{"formula": "Ca2Bi2O5", "sg": "P2_1/m", "xc": "HSEsol", "V/N [Å³/atom]": 16.6}
{"formula": "MgTiZn", "sg": "P4/nmm", "xc": "r²SCAN", "V/N [Å³/atom]": 17.5}
{"formula": "TaPd3", "sg": "Pm-3m", "expt.": "TaPd3 (I4/mmm): volume = 15.01 Å³/atom (diffraction)", "xc": "r²SCAN", "V/N [Å³/atom]": 15.3}
{"formula": "Co3PdNi4", "sg": "C2/m", "case": "-1% biaxial strain parallel to (100)", "xc": "GGA-PBEsol", "V/N [Å³/atom]": 10.9}
{"formula": "strontium stannate", "sg": "R-3", "expt.": "SrSnO3 (Pnma): volume = 13.13 Å³/atom (diffraction)", "xc": "HSE", "V/N [Å³/atom]": 14.7}
{"formula": "NbFeGe", "sg": "P-62m", "xc": "r²SCAN", "V/N [Å³/atom]": 14.7}
{"formula": "Eu2O2Se", "sg": "P-3m1", "xc": "GGA-PBEsol", "V/N [Å³/atom]": 18.0}
{"formula": "ScCu4Al", "sg": "F-43m", "xc": "PET-OMat-S (machine-learned potential)", "V/N [Å³/atom]": 14.0}
{"formula": "MgZrFe4", "sg": "F-43m", "xc": "MS0", "V/N [Å³/atom]": 13.7}
{"formula": "Ta4Au", "sg": "I4/m", "case": "+2% biaxial strain in the (110) plane", "xc": "vdW-DF3-opt2", "V/N [Å³/atom]": 18.0}
{"formula": "quaternary Heusler VFeCoAl", "xc": "r²SCAN", "V/N [Å³/atom]": 11.8}
{"formula": "yttrium(III) selenide", "sg": "R-3c", "xc": "AM05", "V/N [Å³/atom]": 28.2}
{"formula": "Cu2Cd0.25Mg0.75SiSe4", "sg": "Pmn21", "case": "random alloy", "xc": "r²SCAN", "V/N [Å³/atom]": 22.1}
{"formula": "AgCu", "sg": "P63/mmc", "xc": "GGA-PBEsol", "V/N [Å³/atom]": 16.0}
{"formula": "MgAlGaSnAs4", "sg": "I-4", "case": "at 3 gigapascals", "xc": "r²SCAN", "V/N [Å³/atom]": 24.0}
{"formula": "Al4NAs2Sb", "sg": "I-42m", "case": "at 0.5 gigapascals", "xc": "GGA-PBEsol", "V/N [Å³/atom]": 19.9}
{"formula": "quartz-type boron phosphate", "sg": "P3_121", "expt.": "volume = 9.48 Å³/atom (diffraction)", "xc": "r2SCAN0", "V/N [Å³/atom]": 9.4}
{"formula": "Mg3Ti3In2", "sg": "Amm2", "xc": "r²SCAN", "V/N [Å³/atom]": 19.8}
{"formula": "MgZn3S2Se2", "sg": "R3m", "xc": "BEEF-vdW", "V/N [Å³/atom]": 23.0}
{"formula": "TiHf2O6", "sg": "P-31m", "xc": "SevenNet-0 (machine-learned potential)", "V/N [Å³/atom]": 11.7}
{"formula": "A15 Nb3Ge", "sg": "Pm-3n", "expt.": "volume = 17.25 Å³/atom (diffraction)", "xc": "r²SCAN", "V/N [Å³/atom]": 17.0}
{"formula": "CmRuCu", "sg": "Imma", "xc": "r²SCAN", "V/N [Å³/atom]": 17.2}
{"formula": "B7N5P2", "sg": "I-4m2", "xc": "r²SCAN", "V/N [Å³/atom]": 7.4}
{"formula": "Mn3Pd12Pt", "sg": "P4/mmm", "xc": "r²SCAN", "V/N [Å³/atom]": 14.9}